Simulation summary

crystal & symmetry & system & method & remark & highest zone-center phonon [cm⁻¹] & measured \\
\hline
Li$_2$NaO$_9$ & #44 & - & PBEsol & without LO-TO splitting & 1085 & - \\
La$_6$Sb$_3$Se$_2$S & #12 & +3% [010] uniaxial strain & r²SCAN & without LO-TO splitting & 194 & - \\
aluminum monoxycarbide (Al$_2$CO) & #166 & - & r²SCAN & without LO-TO splitting & 786 & - \\
ordered GaP$_{0.6}$Sb$_{0.4}$ & #160 & +1% equibiaxial strain in (11$\bar{2}$0) & PET-OMat-S (machine-learned potential) & without LO-TO splitting & 340 & - \\
InMg$_3$Ge$_8$ & #166 & - & PBEsol & without LO-TO splitting & 257 & - \\
Al$_2$In$_3$P$_2$Sb$_3$ & #160 & in the unit cell of In$_3$Al$_2$As$_2$Sb$_3$ & PBEsol & without LO-TO splitting & 391 & - \\
RhNiAgF$_6$ & #102 & - & r2SCAN+U & has imaginary modes; without LO-TO splitting & 529 & - \\
rocksalt zirconium nitride & - & shear strain of +2.25% between the [001] and [110] directions & optPBE-vdW & without LO-TO splitting & 478 & - \\
WLiRbO$_4$ & #82 & - & PBEsol & without LO-TO splitting & 945 & - \\
HgCd$_4$S$_2$Se$_3$ & #160 & - & r²SCAN & without LO-TO splitting & 285 & - \\
ZnHgCd$_2$S$_4$ & #160 & +3% [1$\bar{1}$00] uniaxial strain & r²SCAN & without LO-TO splitting & 320 & - \\
TaS2 & R-3m & +4.5% shear strain between [11-20] and [1-100] & rev-vdW-DF2 & without LO-TO splitting & 375 & unstrained TaS2 (2H, P63/mmc): highest zone-centre phonon 400 cm⁻¹ (Raman spectroscopy) \\
Ba$_2$SeH$_2$ & #164 & - & LDA & without LO-TO splitting & 763 & - \\
cubic titanium hydride & - & +2% [110] uniaxial strain & r²SCAN & doubtful: the cells may differ in a second way, such as a distortion that only some of them made, so their differences needn't come from the stated change; without LO-TO splitting & 1405 & - \\
MgGa2TeSe3 & P1 & - & r2SCAN+rVV10 & without LO-TO splitting & 285 & - \\
Pt$_2$Ti$_2$S$_6$TeSe & #8 & - & rVV10 & without LO-TO splitting & 409 & - \\
Si2CN4 & Aea2 & - & r²SCAN & without LO-TO splitting & 2336 & - \\
Ti$_2$HfN$_2$ & #71 & pressurized to 5 GPa & PBEsol & without LO-TO splitting & 646 & - \\
PtLaGe$_3$ & #107 & +3% [001] uniaxial strain & HSE06 & without LO-TO splitting & 235 & - \\
IrInSc$_2$O$_8$ & #65 & - & r²SCAN & without LO-TO splitting & 782 & - \\
Mg$_2$Sr$_2$Sb$_3$ & #12 & - & r2SCAN+rVV10 & without LO-TO splitting & 280 & - \\
MnFePtNi5 & Amm2 & - & MACE-MPA-0 (machine-learned potential) & without LO-TO splitting & 269 & - \\
C$_2$H$_7$NS & #9 & - & r2SCAN+rVV10 & without LO-TO splitting & 3088 & - \\
Ti3Mo3Si4 & Amm2 & - & PET-OMAD-S (machine-learned potential) & without LO-TO splitting & 476 & - \\